{"formula": "Lu2Ca3O6", "sg": "C2/m", "xc": "r2SCAN meta-GGA", "volume [Å³ per atom]": 14.4}
{"formula": "InBi3Se6", "sg": "P21/m", "xc": "r²SCAN+rVV10", "volume [Å³ per atom]": 28.4}
{"formula": "U2PaNa2S6", "sg": "C2/m", "xc": "r²SCAN+rVV10", "volume [Å³ per atom]": 25.3}
{"formula": "Ga2S2Se", "sg": "Cc", "xc": "Hartree-Fock", "volume [Å³ per atom]": 25.7}
{"formula": "2H-Ge", "case": "+1.5% strain applied along the [1-100] axis", "measured": "unstrained Ge (Fd-3m): volume 22.64 Å³/atom (298 K, diffraction)", "xc": "PET-MAD-S 1.6 (machine-learned potential)", "volume [Å³ per atom]": 23.2}
{"formula": "orthorhombic AlGdO3", "measured": "volume 10.38 Å³/atom (295 K, diffraction)", "xc": "r2SCAN meta-GGA", "volume [Å³ per atom]": 10.4}
{"formula": "wurtzite BAs", "sg": "P63mc", "measured": "BAs (F-43m): volume 13.63 Å³/atom (diffraction)", "xc": "vdW-DF3-opt1", "volume [Å³ per atom]": 13.8}
{"formula": "Cr6Fe7", "sg": "R-3m", "case": "(0001) in-plane biaxial strain of -1%", "xc": "MEAM (force field)", "volume [Å³ per atom]": 12.1}
{"formula": "KRb3Br4F4", "sg": "Amm2", "xc": "DFT (PBEsol)", "volume [Å³ per atom]": 25.6}
{"formula": "Sr2Ti2SnO8", "sg": "C2/m", "xc": "MACE-MPA-0 (machine-learned potential)", "volume [Å³ per atom]": 14.3}
{"formula": "Al4Ga2LuP7", "sg": "Imm2", "xc": "PET-OMAD-S (machine-learned potential)", "volume [Å³ per atom]": 21.4}
{"formula": "AgAu3", "sg": "Pmm2", "case": "under 1.5 GPa", "xc": "HSE06 hybrid DFT", "volume [Å³ per atom]": 17.4}
{"formula": "PbTa2", "sg": "I4/mmm", "xc": "r2SCAN meta-GGA", "volume [Å³ per atom]": 19.8}
{"formula": "Be2Ge2P3Sb", "sg": "C2", "xc": "HSE06 hybrid DFT", "volume [Å³ per atom]": 19.1}
{"formula": "Ba2CuB2O6", "sg": "C2/m", "measured": "Ba2CuB2O6 (Pnma): volume 14.30 Å³/atom (diffraction)", "xc": "r2SCAN meta-GGA", "volume [Å³ per atom]": 13.7}
{"formula": "Bi2Hf3", "sg": "R-3m", "xc": "DFT (PBEsol)", "volume [Å³ per atom]": 24.3}
{"formula": "LaHTeSe", "sg": "Pm", "xc": "MS1", "volume [Å³ per atom]": 27.9}
{"formula": "S", "sg": "C2/m", "measured": "S (Fddd): volume 25.78 Å³/atom (diffraction)", "xc": "r²SCAN+D3(BJ)", "volume [Å³ per atom]": 21.2}
{"formula": "ZnCuSr2", "sg": "R3m", "xc": "MACE-MPA-0 (machine-learned potential)", "volume [Å³ per atom]": 33.5}
{"formula": "Hg3Ta", "sg": "P-6m2", "xc": "PET-OMat-S (machine-learned potential)", "volume [Å³ per atom]": 21.5}
{"formula": "Ba3GeS5", "sg": "Pnma", "measured": "volume 27.49 Å³/atom (296 K, diffraction)", "xc": "BEEF-vdW", "volume [Å³ per atom]": 28.9}
{"formula": "LiPaSb2S6", "sg": "R3", "xc": "r²SCAN+rVV10", "volume [Å³ per atom]": 25.2}
{"formula": "RhMn4Ta5", "sg": "P4/mmm", "xc": "r2SCAN meta-GGA", "volume [Å³ per atom]": 14.5}
{"formula": "GeSnS3Te", "sg": "P3m1", "xc": "r²SCAN+rVV10", "volume [Å³ per atom]": 23.1}